Calculations on Ni₅O₄(AsO₄)₂ (space group #5) with r²SCAN+U yield a bulk over shear modulus of 1.85, a longitudinal sound speed of 6.10 km/s, a transverse sound speed of 3.42 km/s, a mean sound speed of 3.81 km/s, a Debye temperature of 515 K and a minimum lattice thermal conductivity of 1.5 W/(m K).

With r2SCAN meta-GGA, we obtain for Y2PdGa2 (space group C2/m) a reflectance (450 nm) of 38 %, a reflectance (550 nm) of 49 %, a reflectance (633 nm) of 56 % and a reflectance (650 nm) of 58 %.

Calculations on CaPt₂AlSn (space group #129) with r2SCAN meta-GGA yield a states at the Fermi level per eV per atom of its element (Ca 3d) of 0.40, a states at the Fermi level per eV per atom of its element (Pt 5d) of 0.43, a states at the Fermi level per eV per atom of its element (Al 3p) of 0.50, a states at the Fermi level per eV per atom of its element (Sn 5s) of 0.043 and a states at the Fermi level per eV per atom of its element (Sn 5p) of 0.55.

Calculations on MnIrCuGa (space group #216) with r2SCAN meta-GGA yield an interband ε2 (0.5 eV) of 34, an interband ε2 (0.75 eV) of 35, an interband ε2 (1 eV) of 29, an interband ε2 (1.25 eV) of 33, an interband ε2 (1.5 eV) of 29 and an interband ε2 (2 eV) of 19.

Calculations on V_As⁰ (6-fold site) in K₇TaAs₄ (space group #31) (simulation box of 24 atoms) with PBE0 (remark: doubtful) yield a theoretical widest gap near the Fermi level of 1.523 eV and a theoretical gap between filled and empty levels of 1.523 eV. Experiment gives undoped K7TaAs4 (Pmn21) a band gap of 1.8 eV.

Calculations on CePtIn₃ (space group #107) with PBEsol+SOC yield a density of states within about 0.4 eV of the Fermi level of 1.898 states/eV per atom, a largest spin moment on one atom of 0.643 μB and a largest orbital moment on one atom, in size of 0.653 μB.

With r²SCAN+rVV10, we obtain for P63/mmc La(0001) on Pmmn Cu3Sn(100) a work of separation of 2.28 J/m², a shortest distance across of 2.89 Å and a contact potential of -1.37 eV.

With r²SCAN+rVV10 with HSE06 band edges, we obtain for Pbcm PbO(100) on F-43m AlP(110) a valence offset (film less substrate) of 0.53 eV and a conduction offset (film less substrate) of 1.17 eV.

With r2SCAN meta-GGA, we obtain for spinel ZnGa2O4 (space group Fd-3m) (-1% uniaxial strain along [111]) (remark: without LO-TO splitting) a highest zone-center phonon frequency of 714 cm-1. Experimentally, unstrained ZnGa2O4 (Fd-3m) has a highest zone-centre phonon of 706 cm⁻¹ (powder, Raman).

Calculations on HfRuCoZn (space group #216) with DFT (PBEsol) yield a density of states within about 0.2 eV of the Fermi level of 1.008 states/eV per atom, a mean Fermi velocity of 2.769 10⁵ m/s, a shear modulus (Hill average) of 70.07 GPa, a Young's modulus (Hill average) of 187.6 GPa, an elastic constant C11 of 262.0 GPa and an elastic constant C12 of 159.0 GPa.

Calculations on Y₃InO (space group #129) with r2SCAN meta-GGA yield a states at the Fermi level per eV per atom of its element (Y 4d) of 0.39, a states at the Fermi level per eV per atom of its element (In 5s) of 0.011, a states at the Fermi level per eV per atom of its element (In 5p) of 0.21 and a states at the Fermi level per eV per atom of its element (O 2p) of 0.033.

With SevenNet-0+D3(BJ) (machine-learned potential), we obtain for TaNbO₂Br₄I₂ (space group #8) (+1.6% [001] uniaxial strain, lateral dimensions fixed) a lowest optical phonon at the zone centre (negative if imaginary) of -115.7 cm⁻¹.

Calculations on Al₂S₂IBr (space group #1) with rVV10 yield a volume of 28.3 Å³/atom.

Calculations on anti-post-perovskite V₃PN with r2SCAN meta-GGA yield a shear modulus of 121 GPa, a Young's modulus of 312 GPa, a Poisson ratio of 0.29, a density of 5.99 g/cm³, a hydrostatic bulk modulus of 244 GPa and a universal anisotropy index of 0.64.

With HSE06 hybrid DFT, we obtain for p-type conduction in terbium oxytelluride (space group #139) a Seebeck coefficient at 600 K (doping 1e+18 per cm³) of 683 μV/K, a Seebeck coefficient at 600 K (doping 1e+19 per cm³) of 485 μV/K, a Seebeck coefficient at 600 K (doping 1e+20 per cm³) of 287 μV/K and a Seebeck coefficient at 600 K (doping 1e+21 per cm³) of 103 μV/K.

With SevenNet-0 (machine-learned potential), we obtain for ZrW2AlC4 (space group C2/m) (remark: without LO-TO splitting) a highest zone-center phonon frequency of 670 cm-1.

With r2SCAN meta-GGA, we obtain for BaCaPCl (space group #160) a lowest optical phonon at the zone centre (negative if imaginary) of 88.67 cm⁻¹, a mean lattice thermal conductivity at 300 K of 1.323 W/(m K), a lattice thermal conductivity across the c axis at 300 K of 1.585 W/(m K), a lattice thermal conductivity along the c axis at 300 K of 0.799 W/(m K) and a mean lattice thermal conductivity at 300 K with a single isotope of each element of 1.328 W/(m K).

With r²SCAN+rVV10, we obtain for an Im-3m Ra(110)/Fm-3m Au(111) stack a work of separation of 2.03 J/m², a shortest distance across of 3.04 Å and a contact potential of -2.90 eV.

With r²SCAN + spin-orbit coupling, we obtain for p-type conduction in selenium (space group #20) a Seebeck coefficient at 600 K (doping 1e+18 per cm³) of 710 μV/K, a Seebeck coefficient at 600 K (doping 1e+19 per cm³) of 513 μV/K, a Seebeck coefficient at 600 K (doping 1e+20 per cm³) of 323 μV/K and a Seebeck coefficient at 600 K (doping 1e+21 per cm³) of 160 μV/K.

Calculations on vanadium substituting for Mg in MgCdSe₂ (space group #156) with r²SCAN+rVV10 with HSE06 band edges yield an emission width at 300 K (hole capture at charge 0) of 0.37 eV.

Calculations on Zr₄Ni₃Pt (space group #25) with r2SCAN meta-GGA (remark: metallic, and in good metals electrons carry most of the heat) yield a bulk over shear modulus of 3.60, a longitudinal sound speed of 4.90 km/s, a transverse sound speed of 2.21 km/s, a mean sound speed of 2.49 km/s, a Debye temperature of 286 K and a minimum lattice thermal conductivity of 0.77 W/(m K).

With r2SCAN meta-GGA, we obtain for Zr8CuNiGa2 (space group P422) a formation energy of -0.35 eV/atom.

Calculations on orthorhombic lanthanum scandate with r2SCAN meta-GGA yield an electronic permittivity of 4.63, an ionic permittivity of 25.4, a refractive index of 2.15, a birefringence of 0.041, a reflectance below the gap of 0.134 and an electronic polarisability of 8.71 Å³ per formula unit. As measured, LaScO3 (Pnma) has a refractive index of 2.11 (film, ellipsometry at 400 nm).

Calculations on C₅H₁₂CuN₂O₄ (space group #2) with r²SCAN+rVV10 yield a hole mass (at 20° from [10−1]) of 49 m_e.

With r2SCAN meta-GGA, we obtain for Ca₂Ag₇Zn (space group #115) an interband ε2 (3 eV) of 2.6 and an interband ε2 (5 eV) of 4.0.

With r²SCAN+D3(BJ), we obtain for C₁₆H₄Cl₄N₄ (space group #2) a volume of 12.5 Å³/atom. As measured, C16H4Cl4N4 (P-1) has a volume of 12.89 Å³/atom (296 K, diffraction).

With HSE06 hybrid DFT, we obtain for BaAgP (space group #194) a theoretical least direct gap of 1.18 eV and a theoretical band gap with spin-orbit coupling of 0.73 eV.

Calculations on Sr6P3O2 (space group I4/mmm) with r²SCAN+rVV10 yield a width of hyperbolic range of 0.16 eV and a mean interband ε2 from 800 to 2500 nm of 4.3.

With r²SCAN shifted to the HSE06 gap, we obtain for Cm2SeF4 (space group R-3m) a refractive index at 589 nm (across c) of 2.10 and a refractive index at 589 nm (along c) of 2.11.

Calculations on V_O in alpha-quartz-type boron arsenate (6c position, (x, y, z) = (0.13, 0.72, 0.29)) with r²SCAN with HSE06 band edges (remark: further charges may be stable) yield a transition level above valence band (+2/0) of 2.33 eV and a transition level below conduction band (+2/0) of 4.24 eV.

Calculations on Pd₂AuGa₈ (space group #12) with r2SCAN meta-GGA yield a states at Fermi level with spin-orbit coupling of 0.18 per eV per atom.

With vdW-DF3-opt1, we obtain for Ba3GaO (space group Pm-3m) a density of states within about 0.4 eV of the Fermi level of 0.811 states/eV per atom.